Simulation summary

When Tl2HfCl2F4 in C2/m is calculated with r²SCAN+rVV10, the electric field gradient (EFG) Vzz at thallium nuclei is 5.61 ×10²¹ V/m², the Tl quadrupolar asymmetry parameter ηQ is 0.56, the electric field gradient (EFG) Vzz at hafnium nuclei is 40.1 ×10²¹ V/m², the Hf quadrupolar asymmetry parameter ηQ is 0.26, the abs(CQ) for Hf is 3265 MHz and the highest zero-field quadrupole resonance frequency of the Hf nuclei is 695 MHz.

We ran r2SCAN on LaPtAs in P63/mmc and found that its unscreened free-carrier plasma energy ħω_p is 1.96 eV, its unscreened plasma energy (minimum over polarisation directions) is 1.24 eV, its first (lowest) plasmon energy is 13.72 eV, its opaque-surface solar absorptance α_sol is 55 %, its light transmittance τv of a 10 nm layer is 33 % and its bandwidth of hyperbolic dispersion is 0.00 eV.

We ran r2SCAN on K3Cd2PuO6 in C2/m and found that its ΔEf is -1.98 eV/atom.

When AlPdFe2C in P4/mmm, #123 is calculated with LDA (remark: doubtful), the wavenumber of the lowest-lying optical phonon at the Brillouin zone centre (negative if imaginary) is 79.97 cm^-1.

When VO2 (P42/mnm) is measured, the volume is 9.77 Å³/atom (diffraction). We ran PBEsol on rutile VO2 in P42/mnm and found that its mean atomic volume is 9.6 Å³/atom.

We ran r2SCAN on Ga2IrSr in Cmcm, #63 and found that its calculated band gap Eg is 0.00 eV.

We ran r2SCAN on Co6Si2B in P-62m, #189 and found that its maximum integrated spin magnetization within an atomic sphere is 1.47 μB.

When Al2AuPd in C2/m, #12 is calculated with PET-MAD-S 1.6 (machine-learned potential), the B0 is 108 GPa.

When InAs is calculated with r²SCAN+rVV10, the average volume of indium atoms by Bader partitioning is 23.4 Å^3 and the average volume of arsenic atoms by Bader partitioning is 32.9 Å^3.

We ran r2SCAN on TaScLa2O7 in Imma, #74 and found that its La 5d orbital occupancy per atom is 1.1, its lanthanum 5d band centre (filled states only, valence band top at zero) is -2.70 eV, its La 4f orbital occupancy per atom is 0.2, its lanthanum 4f band centre (filled states only, valence band top at zero) is -1.67 eV, its Sc 3d orbital occupancy per atom is 1.1 and its scandium 3d band centre (filled states only, valence band top at zero) is -2.19 eV.

We ran HSE06+BSE on BaGa2B2O7 in R32 (on the lattice of SrGa2B2O7) and found that its EB of the lowest-lying direct exciton is 1.298 eV, its lowest bright exciton energy is 4.722 eV and its BSE refractive index at 589 nm is 1.701.

We ran HSE06+D3(BJ) on SrCdAsI in R-3m (-1% biaxial strain in the (0001) plane) (remark: without LO-TO splitting) and found that its highest-frequency Γ mode without LO–TO splitting is 195 cm^-1.

When the Mn2BaAs2 (103) surface in I4/mmm, #139 (outermost layer Mn, subsurface As, from the bulk band edges) is calculated with r2SCAN, the surface ionization energy is 3.64 eV.

When In2Ni in Fm-3m, #225 is calculated with SevenNet-l3i5 (machine-learned potential), the mean atomic volume is 20.3 Å³/atom.

When Hf2CoCuSn2 in P3m1 is calculated with r2SCAN, the reflectivity for light of wavelength 450 nm is 49 %, the reflectivity for light of wavelength 550 nm is 49 %, the reflectivity for light of wavelength 633 nm is 47 % and the reflectivity for light of wavelength 650 nm is 48 %.

When Sm5Tb3N8 in R-3m is calculated with r2SCAN, the conduction-band density-of-states effective mass is 0.42 m_e, the effective density of states in the conduction band at 300 K is 6.7e+18 cm^-3, the energy difference between the first and second conduction bands is 0.00 eV, the mh* is 0.45 m_e, the density-of-states mass md* for holes is 1.1 m_e and the Nv at 300 K is 3e+19 cm^-3.

We ran r²SCAN+U on ThEuSi2O7 in C2, #5 and found that its site-averaged Eu spin moment (incl. induced contributions) is 6.99 μB.

We ran r2SCAN on CdCoAl4O8 in F-43m and found that its CBM effective mass is 2.74 m_e.

We ran r2SCAN on Cr8MnZn3Se16 in R3m, #160 and found that its shear modulus μ is 35.2 GPa, its elastic modulus (E) is 91.8 GPa, its negative ratio of transverse to axial strain is 0.30, its ρ_calc is 5.43 g cm⁻³, its bulk modulus is 77.5 GPa and its universal elastic anisotropy index is 0.28.

When Ni5IrTaTi in Pmm2, #25 (-1% biaxial strain in the (010) plane) is calculated with PBEsol (remark: doubtful: the average over energy may be far from the value at the Fermi level itself, and can even change the other way), the DOS within ~0.2 eV of EF is 0.354 states/eV per atom.

We ran r2SCAN on Al4PdCoY2 in Amm2, #38 and found that its shortest Co–Al bond length is 2.43 Å, its shortest Pd–Al bond length is 2.55 Å, its shortest Y–Co bond length is 2.79 Å and its shortest Y–Pd bond length is 2.86 Å.

We ran r2SCAN on Li2CeFeH8 in P2/m and found that its Drude plasma energy ħΩ_p is 0.49 eV, its √⟨v_F²⟩ is 0.75 ×10⁵ m/s, its product of resistivity and mean free path is 221 ×10⁻¹⁶ Ω m², its minimum unscreened plasma frequency is 0.24 eV, its maximum plasma energy ħω_p is 0.62 eV and its figure of merit ρλ along the optimal transport axis is 142 ×10⁻¹⁶ Ω m².

When ZnRhCoZr in F-43m, #216 is calculated with r2SCAN, the Zn 3d orbital occupancy per atom is 9.9 and the occupied Zn 3d band center relative to the Fermi level is -6.97 eV.

We ran r²SCAN+rVV10 shifted to the HSE06 gap on PuTl2SbTe4 in P2/m, #10 and found that its 589 nm refractive index for polarization 32° off the c-axis is 4.85, its refractive index at 589 nm in a direction 50° from the a axis is 5.15 and its refractive index nb at 589 nm is 5.29.